DFT results

compound, symmetry, system, measured, functional, remark, result
amorphous Ta59Ba23Si18 oxide, -, -, -, r2SCAN+rVV10, a learned potential made the glass; this method failed its lab check; its conductivities tend to be low, "thermal conductivity (Allen-Feldman, 300 K) 0.554 W/mK; thermal diffusivity at 300 K 0.275 mm²/s"
Hf4VS8Se2, Cm, "sheet, 2 layers", -, r2SCAN+D3(BJ), -, cleavage energy Ecl 0.36 J m-2
triclinic rhenium ditelluride (ReTe₂), No. 2, holes in the valence band, -, r2SCAN+SOC, "The undoped crystal's own electrons and holes change the coefficient by 10 μV/K or more up to 10¹⁹ per cm³ at 600 K and up to 10²⁰ at 900 K, and the second set's often at heavier doping and lower temperature too. Those values hang on the gap, and on giving electrons and holes the same relaxation time. r2SCAN usually makes a gap too narrow. HSE06 gives these bands a gap of 0.81 eV", thermoelectric power at 900 K and a carrier density of 1e+18 cm⁻³ 133 μV K⁻¹; thermoelectric power at 900 K and a carrier density of 1e+19 cm⁻³ 207 μV K⁻¹; thermoelectric power at 900 K and a carrier density of 1e+20 cm⁻³ 269 μV K⁻¹; thermoelectric power at 900 K and a carrier density of 1e+21 cm⁻³ 99 μV K⁻¹
orthorhombic zinc selenite (ZnSeO₃), No. 62, point defect Li_{Zn}, -, r2SCAN with HSE06 band edges, further charges may be stable, (-1/0) level relative to the valence band maximum 0.81 eV; (-1/0) level's depth below the conduction band minimum 4.37 eV
trigonal BaO₆TeZr, No. 163, electrons as charge carriers, -, HSE06+SOC, -, thermoelectric power at 600 K and a carrier density of 1e+18 cm⁻³ -595 μV K⁻¹; thermoelectric power at 600 K and a carrier density of 1e+19 cm⁻³ -398 μV K⁻¹; thermoelectric power at 600 K and a carrier density of 1e+20 cm⁻³ -213 μV K⁻¹; thermoelectric power at 600 K and a carrier density of 1e+21 cm⁻³ -64 μV K⁻¹
monoclinic MnRu₂, No. 12, -, -, DFT (r2SCAN), -, total magnetic moment per atom 0.00 μB per atom
orthorhombic potassium trifluoroberyllate (KBeF₃), No. 19, -, -, DFT (r2SCAN), -, ΔE_hull 0.0 meV per atom; cohesive energy Ec 4.84 eV/atom; crystal density 2.40 g cm⁻³
orthorhombic NdRe₄Si₂, No. 58, -, -, DFT (PBEsol), -, "temperature coefficient of resistance (TCR) at 300 K 0.36 % per K; volume resistivity at 77 K 10 μΩ-cm; ρ_wire (8 nm, 300 K, best of three axes) 31 μΩ-cm; electronic mean free path λ at T = 300 K weighted by contribution to the current 3.7 nm; Drude momentum relaxation time at 300 K 11 fs; electronic heat conductivity λe at 300 K by the Wiedemann–Franz–Lorenz law 11 W/mK"
alpha-tungsten disilicide, -, -, bulk modulus = 222 GPa, DFT (PBE), -, K0 219 GPa
tetragonal Fe₂Ge₃, No. 116, -, "a = 5.599, c = 8.953 Å (single crystal, 298 K, single-crystal X-ray diffraction)", optB88-vdW, -, lattice constant a 5.536 Å; unit-cell parameter c 9.023 Å
tetragonal Ag₃Ni₃Sn₂, No. 99, -1.2% biaxial strain in the (001) plane, -, DFT (PBEsol), -, "near-Fermi-level density of states (DOS, window half-width ≈ 0.2 eV) 0.603 states/eV per atom; mean biaxial stress (tension positive) -0.780 GPa"
tetragonal AgF₆InMg, No. 102, holes in the valence band, -, HSE06+SOC, -, thermoelectric power at 900 K and a carrier density of 1e+18 cm⁻³ 838 μV K⁻¹; thermoelectric power at 900 K and a carrier density of 1e+19 cm⁻³ 640 μV K⁻¹; thermoelectric power at 900 K and a carrier density of 1e+20 cm⁻³ 441 μV K⁻¹; thermoelectric power at 900 K and a carrier density of 1e+21 cm⁻³ 238 μV K⁻¹
monoclinic BrLuO₃Ti, No. 12, -, -, DFT (r2SCAN), -, magnitude of CQ(Ti) 20.3 MHz; highest zero-field quadrupole resonance frequency of the Ti nuclei 4.03 MHz; main component Vzz of the EFG tensor at Br 3.48 ×10²¹ V/m²; (Vxx − Vyy)/Vzz at the Br site 0.86; magnitude of CQ(Br) 25.9 MHz; highest zero-field quadrupole resonance frequency of the Br nuclei 14.5 MHz
Zr₃Al₃C₅(0001) [P6₃/mmc]/CdTe(111)B [F4̄3m] stack, -, -, -, r2SCAN+rVV10, this method failed a lab check: work of separation, work per unit area to separate the interface into two free surfaces 1.27 J m-2
hexagonal nickel (Ni), No. 194, -, Ni (Fm-3m): plasma energy = 4.88 eV (Drude fit by eye to infrared optical constants), DFT (r2SCAN), -, unscreened free-electron (Drude) plasma energy 6.79 eV; smallest eigenvalue of the unscreened plasma frequency tensor 6.24 eV; plasmonic figure of merit −ε′/ε″ at 633 nm 0.62; opaque-surface solar absorptance α_sol 26 %; T_vis of a 10 nm film 18 %; bandwidth of hyperbolic dispersion 0.00 eV
cubic PtSi₂, No. 225, -, -, HSE12s+SOC, -, average volume per atom 15.7 Å³ per atom
Ge/Si₀.₆₅₆₂₅Ge₀.₂₁₈₇₅Sn₀.₁₂₅ heterojunction grown on Ge(001), -, -, -, HSE06+SOC, -, VBM of Ge relative to Si₀.₆₅₆₂₅Ge₀.₂₁₈₇₅Sn₀.₁₂₅ 0.317 eV; computed band gap Eg of Ge 0.716 eV; computed band gap Eg of Si₀.₆₅₆₂₅Ge₀.₂₁₈₇₅Sn₀.₁₂₅ 0.724 eV
orthorhombic Cl₄MgNaRb, No. 62, -, -, DD-r2SCANH with spin-orbit coupling, -, computed electronic band gap 9.04 eV
rhombohedral Ga₃Ru₄Zr, No. 166, -, -, DFT (r2SCAN), -, CIELAB lightness L* 74; CIELAB red-green coordinate a* -2; b* coordinate in CIELAB colour space 1; CIELAB chroma C* 3
tetragonal CrNb₅O₆, No. 123, -, -, DFT (r2SCAN), -, modulus of elasticity in shear 144 GPa; Young modulus 362 GPa
monoclinic As₈LiV₇, No. 12, (110) facet, -, DFT (r2SCAN), -, surface energy 1.30 J m-2
orthorhombic H₉KNaRe, No. 62, -, -, DFT (r2SCAN), -, K0 23 GPa
monoclinic Ba₂O₂₁Ta₆Te₂, No. 12, -, -, r2SCAN shifted to the HSE06 gap, -, RI at 589 nm (along c) 2.03; n(589 nm) for E ⊥ bc 2.11; nb(589 nm) 2.13
cubic Fe₄HfIn, No. 216, -, -, DFT (r2SCAN), -, logarithmic derivative of the magnetic moment with respect to volume 1.09; inverse volume compressibility 131 GPa
rhombohedral C₂CaO₆Zn, No. 148, point defect Oᵢ, -, hybrid DFT (HSE06), further charges may be stable, (0/+1) level relative to the valence band maximum 0.34 eV; (0/+1) level's depth below the conduction band minimum 5.84 eV; (-2/0) level relative to the valence band maximum 2.85 eV; (-2/0) level's depth below the conduction band minimum 3.33 eV
monoclinic Ba₂F₁₀Mg₃, No. 12, "point defect K_{Ba}, site 4i at 0.11 0 0.72, in the growth that favours it most", -, r2SCAN with HSE06 band edges, further charges may be stable, energy of formation for net charge 0 with the electron chemical potential at the VBM 0.61 eV; energy of formation for net charge -1 with the electron chemical potential at the VBM 3.13 eV
Ag2Sb, C2/m, -, -, DFT (r2SCAN), -, "bare plasma frequency ωpl 5.80 eV; rms Fermi velocity ⟨v_F²⟩^(1/2) 9.08 ×10⁵ m/s; product of electrical resistivity ρ and carrier mean free path λ 14.5 ×10⁻¹⁶ Ω m²; ωp,min 4.41 eV; maximum Drude plasma frequency 7.26 eV; resistivity scaling figure of merit ρλ for the best axis 9.97 ×10⁻¹⁶ Ω m²"
trigonal Cr₂Mn, No. 164, "(101̄0) facet, 10.2 Å film", -, vdW-DF3-opt1, -, WF 4.51 eV
tetragonal CaCuRuSi₂, No. 119, "(100) facet, 8.0 Å film", -, HSE03, -, WF 3.91 eV
trigonal AlO₆TeY, No. 163, point defect Al_{Te}, -, r2SCAN with HSE06 band edges, further charges may be stable, (-3/-2) level relative to the valence band maximum 2.93 eV; (-3/-2) level's depth below the conduction band minimum 2.71 eV
monoclinic Mo₂Se₈Zr, No. 12, -, -, DFT-LDA, -, "near-Fermi-level density of states (DOS, window half-width ≈ 0.4 eV) 0.567 states/eV per atom"
Na2LiBe2H7, P-421m, -, -, DFT (r2SCAN), -, valence-band hole effective mass within the ab plane 7.9 mₑ; effective hole mass along the crystallographic c axis 0.90 mₑ